{"compound": "Ti2PdAl", "space_group": "P4/mmm", "method": "r²SCAN", "convex hull distance ΔE_hull [meV per atom]": 6, "cohesive energy per atom [eV atom⁻¹]": 4.81, "DOS at the Fermi level [per eV per atom]": 0.57, "bare electronic specific heat coefficient γ [mJ/(mol K²)]": 5.40, "crystal density [g cm⁻³]": 6.04}
{"compound": "Mn3Zn5", "space_group": "Cmmm", "method": "r²SCAN", "convex hull distance ΔE_hull [meV per atom]": 22, "cohesive energy per atom [eV atom⁻¹]": 2.22, "DOS at the Fermi level [per eV per atom]": 0.40, "bare electronic specific heat coefficient γ [mJ/(mol K²)]": 7.52, "crystal density [g cm⁻³]": 7.25}
{"compound": "Y2ZrCu6", "space_group": "P6/mmm", "method": "r²SCAN", "convex hull distance ΔE_hull [meV per atom]": 62, "cohesive energy per atom [eV atom⁻¹]": 4.31, "DOS at the Fermi level [per eV per atom]": 0.64, "bare electronic specific heat coefficient γ [mJ/(mol K²)]": 13.68, "crystal density [g cm⁻³]": 7.02}
{"compound": "CaRu2GeN", "space_group": "Cmcm", "method": "r²SCAN", "convex hull distance ΔE_hull [meV per atom]": 0.0, "cohesive energy per atom [eV atom⁻¹]": 5.21, "DOS at the Fermi level [per eV per atom]": 0.51, "bare electronic specific heat coefficient γ [mJ/(mol K²)]": 6.00, "crystal density [g cm⁻³]": 7.08}
{"compound": "TiWRe", "space_group": "Cmcm", "method": "r²SCAN", "convex hull distance ΔE_hull [meV per atom]": 0.0, "cohesive energy per atom [eV atom⁻¹]": 7.09, "DOS at the Fermi level [per eV per atom]": 0.39, "bare electronic specific heat coefficient γ [mJ/(mol K²)]": 2.76, "crystal density [g cm⁻³]": 15.06, "spin-orbit-corrected formation energy per atom [eV atom⁻¹]": -0.339}
{"compound": "V2Ru2Ga", "space_group": "Cmcm", "method": "r²SCAN", "convex hull distance ΔE_hull [meV per atom]": 79, "cohesive energy per atom [eV atom⁻¹]": 5.36, "DOS at the Fermi level [per eV per atom]": 0.37, "bare electronic specific heat coefficient γ [mJ/(mol K²)]": 4.40, "crystal density [g cm⁻³]": 9.27}
{"compound": "AmMo2Si2C", "space_group": "P4/mmm", "method": "r²SCAN", "convex hull distance ΔE_hull [meV per atom]": 0.0, "cohesive energy per atom [eV atom⁻¹]": 5.50, "DOS at the Fermi level [per eV per atom]": 0.48, "bare electronic specific heat coefficient γ [mJ/(mol K²)]": 6.72, "crystal density [g cm⁻³]": 8.81, "spin-orbit-corrected formation energy per atom [eV atom⁻¹]": -0.430}
{"compound": "Y3RhPt2Zn3", "space_group": "P-62m", "method": "r²SCAN", "convex hull distance ΔE_hull [meV per atom]": 9, "cohesive energy per atom [eV atom⁻¹]": 4.67, "DOS at the Fermi level [per eV per atom]": 0.58, "bare electronic specific heat coefficient γ [mJ/(mol K²)]": 12.24, "crystal density [g cm⁻³]": 9.14, "spin-orbit-corrected formation energy per atom [eV atom⁻¹]": -0.921}
{"compound": "Sr4MgIn2", "space_group": "R-3m", "method": "r²SCAN", "convex hull distance ΔE_hull [meV per atom]": 50, "cohesive energy per atom [eV atom⁻¹]": 2.29, "DOS at the Fermi level [per eV per atom]": 0.81, "bare electronic specific heat coefficient γ [mJ/(mol K²)]": 13.44, "crystal density [g cm⁻³]": 3.75}
{"compound": "C40 niobium digermanide (NbGe2)", "measured": "Sommerfeld coefficient = 7.35 mJ/(mol K²) (by heat capacity, on a single crystal), density = 8.2 g/cm³ (CrSi2 type, x-ray density)", "method": "r²SCAN", "convex hull distance ΔE_hull [meV per atom]": 0.0, "cohesive energy per atom [eV atom⁻¹]": 5.06, "DOS at the Fermi level [per eV per atom]": 0.47, "bare electronic specific heat coefficient γ [mJ/(mol K²)]": 3.33, "crystal density [g cm⁻³]": 8.15}
{"compound": "Sc2Zr2Ag", "space_group": "I4/mmm", "method": "r²SCAN", "convex hull distance ΔE_hull [meV per atom]": 48, "cohesive energy per atom [eV atom⁻¹]": 4.54, "DOS at the Fermi level [per eV per atom]": 1.36, "bare electronic specific heat coefficient γ [mJ/(mol K²)]": 16.00, "crystal density [g cm⁻³]": 5.71}
{"compound": "BiNiF6", "space_group": "P312", "method": "r2SCAN+U", "convex hull distance ΔE_hull [meV per atom]": 42, "DOS at the Fermi level [per eV per atom]": 0.13, "bare electronic specific heat coefficient γ [mJ/(mol K²)]": 2.56, "crystal density [g cm⁻³]": 5.75, "spin-orbit-corrected formation energy per atom [eV atom⁻¹]": -2.142}
{"compound": "CaMg8Pd4", "space_group": "I4/mmm", "method": "r²SCAN", "convex hull distance ΔE_hull [meV per atom]": 29, "cohesive energy per atom [eV atom⁻¹]": 2.96, "DOS at the Fermi level [per eV per atom]": 0.39, "bare electronic specific heat coefficient γ [mJ/(mol K²)]": 12.0, "crystal density [g cm⁻³]": 4.39}
{"compound": "Sc2S", "space_group": "P63/mmc", "method": "r²SCAN", "convex hull distance ΔE_hull [meV per atom]": 70, "cohesive energy per atom [eV atom⁻¹]": 5.02, "DOS at the Fermi level [per eV per atom]": 0.67, "bare electronic specific heat coefficient γ [mJ/(mol K²)]": 4.77, "crystal density [g cm⁻³]": 3.26}
{"compound": "Ca3Au3In", "space_group": "Pnma", "method": "r²SCAN", "convex hull distance ΔE_hull [meV per atom]": 0.0, "cohesive energy per atom [eV atom⁻¹]": 3.52, "DOS at the Fermi level [per eV per atom]": 0.43, "bare electronic specific heat coefficient γ [mJ/(mol K²)]": 7.14, "crystal density [g cm⁻³]": 8.03, "spin-orbit-corrected formation energy per atom [eV atom⁻¹]": -0.830}
{"compound": "Ba4AgAu", "space_group": "P4/mmm", "method": "r²SCAN", "convex hull distance ΔE_hull [meV per atom]": 53, "cohesive energy per atom [eV atom⁻¹]": 2.73, "DOS at the Fermi level [per eV per atom]": 0.88, "bare electronic specific heat coefficient γ [mJ/(mol K²)]": 12.42, "crystal density [g cm⁻³]": 5.48, "spin-orbit-corrected formation energy per atom [eV atom⁻¹]": -0.332}